With r2SCAN+U, we obtain for Cs4NaPu3O12 (space group I4/m) an atomic volume of 17.3 Å^3/atom. With OFR2, we obtain for Ti2Ru (space group Cmcm) an atomic volume of 15.0 Å^3/atom. With r2SCAN+rVV10, we obtain for K2SrCl4 (space group Pbam) an atomic volume of 30.6 Å^3/atom. Calculations on Sc3Pd2Al (space group P4/mmm) with r2SCAN meta-GGA yield an atomic volume of 18.4 Å^3/atom. With r2SCAN+rVV10, we obtain for Hg3PaS2Cl6 (space group C2/m) an atomic volume of 27.5 Å^3/atom. Calculations on Cr2RuSb6 (space group P21/c) with r2SCAN+rVV10 yield an atomic volume of 22.2 Å^3/atom. Calculations on LiZnP (space group F-43m) with r2SCAN+rVV10 yield an atomic volume of 15.3 Å^3/atom. In experiments on LiZnP (F-43m), the volume is 16.08 Å³/atom (diffraction). With r2SCAN meta-GGA, we obtain for VFeIrPt (space group Pmmm) an atomic volume of 13.8 Å^3/atom. With r2SCAN+D3(BJ), we obtain for Rb2NbSeCl5 (space group I4mm) (under 6 GPa pressure) an atomic volume of 23.5 Å^3/atom. Calculations on CsCuMoS4 (space group I-4) with r2SCAN meta-GGA yield an atomic volume of 27.2 Å^3/atom. Calculations on NbP2 (space group C2/m) with r2SCAN+D3(BJ) yield an atomic volume of 15.8 Å^3/atom. Calculations on MoRu2B4 (space group Immm) with SevenNet-l3i5 (machine-learned potential) yield an atomic volume of 9.4 Å^3/atom.